Computed values

Within AM05, gallium aluminum nitride (Ga2AlN3) (space group P3m1, no. 156) is found to have a direction-averaged hole mass m_h (harmonic mean) of 0.472 m_0.
Measurements on ClNa (ClNa structure, Fm-3m) find an electronic permittivity of 2.25 (square of refractive index). Within r2SCAN, B2 ClNa is found to have a high-frequency dielectric constant of 2.58, a lowest optical phonon frequency of 95 cm-1, a highest Γ-point phonon frequency including LO–TO splitting of 231 cm-1 and a frequency of Na vibrating in phase with its periodic images of 120 cm-1.
Within r2SCAN, CsAg2F7 (space group Pmc21) is found to have a magnetic moment per atom of 0.00 μ_B/atom.
Within r²SCAN+rVV10, thallium strontium oxide (Tl2SrO2) (space group R-3m, no. 166) is found to have an effective hole mass m_h* along the direction of largest mass of 1.09 m_0, a splitting between the top two valence bands at the VBM of 1.12 eV, a minimum interband spacing to the next-higher band over near-edge electron states of 3.62 eV, a closest approach in energy of the top valence band to the next lower band around the VBM of 0.89 eV, an energy of the lowest opposite-spin conduction state above the conduction band minimum of 0.00 eV and an absolute VBM offset between spin channels of 0.00 eV.
When PTh (Fm-3m) is measured, the resistivity is 34 μΩ cm (rocksalt, 293 K, specimen not of high purity or density). rock salt PTh was studied in PBEsol, where its intrinsic resistivity at 300 K equals 11.8 μΩ·cm.
Measurements on Ga2Pt (Fm-3m) find a resistivity of 19.05 μΩ cm (single crystal, 293 K, four-probe). Within r2SCAN, fluorite-type Ga2Pt is found to have an intrinsic resistivity at 300 K of 10.9 μΩ·cm.
the Co-Ni-Ir compound CoNi5Ir (space group Cm, no. 8) was studied in r2SCAN, where its magnetic moment per atom equals 0.93 μ_B/atom.
When ZrCu (amorphous) is measured, the density is 7.3 g/cm³ (metallic glass). Within r2SCAN, the Zr-Cu compound ZrCu (space group P21/m, no. 11) is found to have a crystallographic density D_x of 7.37 g/cm3, a formation energy ΔE_cp relative to the most competing phases of 30 meV/atom, a cohesive energy (E_coh) of 4.93 eV per atom and a density of states at the Fermi energy of 0.84 per eV per atom.
Within PET-OMat-S (machine-learned potential), TaTiC (space group P3m1) (remark: without LO-TO splitting) is found to have a highest-frequency Γ mode without LO–TO splitting of 616 cm-1.
Within r²SCAN+U, cesium zinc nickel oxide (Cs2ZnNiO4) (space group I-4, no. 82) is found to have a crystallographic density D_x of 5.22 g/cm3 and a formation energy ΔE_cp relative to the most competing phases of 120 meV/atom.
Within PBE+D3(BJ), w-InN (+1.5% biaxial strain in the (10-10) plane) is found to have a strain energy of 4.595 meV/atom and an avg. in-plane stress (+ = tension) of 3.065 GPa.
A sheet of Ge2Sb4SeTe7 (space group Cm, no. 8) (2 layers) was studied in r²SCAN+rVV10, where its cleavage energy equals 0.34 J m-2.
BaO6PbTe (space group P312, no. 149) was studied in r2SCAN, where its heat of formation equals -1.65 eV per atom.
Within r²SCAN+U, lithium cobalt fluoride (LiCo2F7) (space group C2/c, no. 15) is found to have a magnetic moment per atom of 0.00 μ_B/atom.
Within HSE06, TiO(SeO3) (space group P-1) is found to have a theoretical smallest direct band-gap energy E_g,dir of 3.99 eV.
Measurements on NaBiTi2O6 (alloy, R3c) find a band gap of 3.26 eV (diffuse reflectance). sodium bismuth titanium oxide (NaBiTi2O6) (space group R3, no. 146) was studied in HSE06, where its theoretical band-gap energy equals 4.05 eV.